formula & symmetry & system & functional & remark & result & experiment \\
\hline
GeO5Sc2 & C2/c & (100)-oriented surface & r2SCAN+rVV10 & - & specific surface energy 1.26 J/m² & - \\
Li4CrNbW2O12 & P1 & - & r2SCAN+U & - & energy above the hull (EAH) 27 meV per atom; ρ 6.01 g/cm3 & - \\
In2O3 & Pbcn & (010)-plane biaxial strain: +3%, cell clamped out of plane & PBE0-1/3 & without LO-TO splitting & highest phonon wavenumber at q = 0 (without LO–TO splitting) 587 1/cm & In2O3 (Ia-3): highest zone-centre phonon = 636 cm⁻¹ (at 10 K, by Raman spectroscopy, on a single crystal) \\
hexagonal La2O3 & P-3m1 & Ge–H defect pair (Ge_La–H_i) & HSE & some electrons of Ge_La–H_i(-3) may be the host's own; the host may rearrange around Ge_La–H_i(-3) & E_b (energy released on pairing) for Ge_La²⁻ + H_i¹⁻ ⇌ (Ge_La-H_i)³⁻ -0.23 eV & - \\
alpha-Al2S3 & - & - & r²SCAN & - & electron effective mass m* 0.64 m0 & - \\
As3ClO12Sr5 apatite & - & - & r²SCAN & - & conduction-band effective mass parallel to the ab plane 0.44 m0; effective electron mass in the c direction 0.51 m0 & - \\
Cl8Hg2KRu & P-1 & - & r2SCAN+rVV10 & - & Bader volume averaged over K sites 22.1 Å3; Bader volume averaged over Hg sites 20.7 Å3; Bader volume averaged over Ru sites 13.1 Å3; Bader volume averaged over Cl sites 30.0 Å3 & - \\
SiTe & Pnma & - & Boltzmann equation in r2SCAN+D4 & - & relative coherence contribution to the lattice thermal conductivity at 300 K (BTE, r2SCAN) 2.00 %; r2SCAN BTE mode-averaged phonon linewidth normalized by frequency at 300 K 1.50 % & - \\
R-3 MgTiO3(01-12) on Pm-3m Rb3AuO(110) & - & - & r2SCAN+rVV10 with HSE06 band edges & - & valence band offset (film relative to the substrate) -3.11 eV; conduction band offset (film relative to the substrate) 1.18 eV & - \\
O4YYb & Cm & - & MACE-MPA-0 (machine-learned potential) & - & atomic volume 13.4 Å3/atom & - \\
GeO2SSr & Cmcm & - & r²SCAN & - & r2SCAN band gap without spin-orbit coupling 3.43 eV & - \\
AsMgPd4Pt & P4/mmm & - & r²SCAN & - & number of 4d electrons per palladium atom in filled states 9.3; Pd 4d-band center vs. E_F (occupied states) -2.77 eV; number of 5d electrons per platinum atom in filled states 9.3; Pt 5d-band center vs. E_F (occupied states) -2.45 eV; number of 4s electrons per arsenic atom in filled states 1.6; As 4s-band center vs. E_F (occupied states) -12.07 eV & - \\
gamma′-O5V2 & - & - & r2SCAN+U & - & theoretical smallest direct band-gap energy E_g,dir 2.33 eV & O5V2 (Pmmn): smallest direct gap = 2.3 eV (powder, diffuse reflectance) \\
rock-salt PbSe & - & - & r2SCAN+rVV10 & - & ρ 8.20 g/cm3; formation energy with respect to competing phases -357 meV per atom; cohesive energy 3.55 eV/atom & density = 8.28 g/cm³ (clausthalite, calculated from X-ray cell), cohesive energy = 523 kJ/mol (heats of formation) \\
Ba2BiInP & P21/m & at p = 0.5 GPa & GGA-PBEsol & - & density of states N(E) averaged over approximately E_F ± 0.2 eV 0.470 states/eV per atom & - \\
Na2O5Te2 & C2/c & Co at the Te position (Co_Te), 8f site at (0.06, 0.5, 0.18) & r2SCAN with HSE06 band edges & further charges may be stable & transition level ε(2-/3-) measured from the VBM 3.92 eV; transition level ε(2-/3-) measured down from the CBM 0.17 eV & - \\
Br2O2Pb2Zn & C2/m & - & BEEF-vdW & - & theoretical lowest direct band-gap energy E_dir 2.706 eV & - \\
F6NiPd & R-3 & - & r2SCAN+U & - & saturation magnetisation μ_0M_s 0.25 T & saturation moment per atom = 0.177 μB (LiSbF6 type, 4.2 K, magnetization vs 1/H) \\
Cs2TlIBr2 & I4/mmm & - & r2SCAN shifted to the HSE06 gap+SOC & - & direct absorption onset at α = 1 μm⁻¹ 3.07 eV; theoretical absorption edge offset above E_g 0.00 eV; direct absorption onset at α = 10 μm⁻¹ 3.64 eV; direct optical absorption coefficient α at λ = 589 nm 0.00 per μm; η_max of an ideal 0.5 μm thick solar cell (direct transitions only) 3.8 % & - \\
Br2ClPZn3 & Pm & - & r2SCAN+rVV10 & - & electron effective mass m* 0.28 m0 & - \\
Ca6Ag16N & Im-3m & - & r²SCAN & - & real part of the relative permittivity at 633 nm -14; absorptive part ε_2 of the complex permittivity for 633 nm light 9.1 & - \\
C2GeTa4Zn & P-6m2 & - & r²SCAN & - & compression modulus 201 GPa & - \\
BiS6SbY2 & Pm & - & DD-RSH-CAM+SOC & - & theoretical bandgap energy 1.40 eV & - \\
AuLaMgSn & F-43m & - & r²SCAN & - & DOS at the Fermi level (SOC included) 0.16 per eV per atom & - \\
Ni4Sb2Sr & R-3m & - & r²SCAN & - & Im ε_inter at ħω = 0.5 eV 41; Im ε_inter at ħω = 0.75 eV 34; Im ε_inter at ħω = 1 eV 35; Im ε_inter at ħω = 1.25 eV 22; Im ε_inter at ħω = 1.5 eV 19; Im ε_inter at ħω = 2 eV 11 & - \\
As2Cu2Er & P-3m1 & - & MACE-MPA-0 (machine-learned potential) & - & G_VRH 32.21 GPa; Young's modulus (Voigt–Reuss–Hill average) 87.07 GPa; c11 157.6 GPa; c12 63.02 GPa; c13 66.96 GPa; c33 171.5 GPa & - \\
C16H12N2O4PbS & P-1 & - & r2SCAN+rVV10 & - & shortest H–C bond length 1.08 Å; shortest C–O bond length 1.25 Å; shortest N–C bond length 1.32 Å; shortest C–C bond length 1.36 Å; shortest C–S bond length 1.80 Å; shortest Pb–O bond length 2.33 Å & - \\
Sc3IrSi3 & C2/m & - & r²SCAN & - & Im ε_inter at ħω = 3 eV 15; Im ε_inter at ħω = 5 eV 10 & - \\
GaS2 & P-1 & - & r2SCAN and r2SCAN+rVV10 & - & static dielectric constant 8.6 & - \\
AgO5PPd & P-1 & - & r²SCAN & - & T_N 22 K; mean-field critical temperature 34 K; Weiss constant θ -12 K; spin-wave bandwidth 12 meV; spin-wave velocity along the fastest direction 4.8 km/s; lowest magnon propagation speed 1.6 km/s & - \\
Hf2PS2 & R-3m & - & r2SCAN+rVV10 & - & DOS at the Fermi level (SOC included) 0.27 per eV per atom; binding energy per atom relative to free atoms (SOC included) 6.09 eV/atom & - \\
B8O & P21/m & - & r²SCAN & - & n-type DOS effective mass 3.4 m0; conduction-band effective DOS at 300 K 1.6e+20 cm⁻³; CB1–CB2 separation 0.00 eV; hole effective mass 0.86 m0; DOS effective mass m*_DOS (holes) 2.6 m0; effective density of states in the valence band at 300 K 1e+20 cm⁻³ & - \\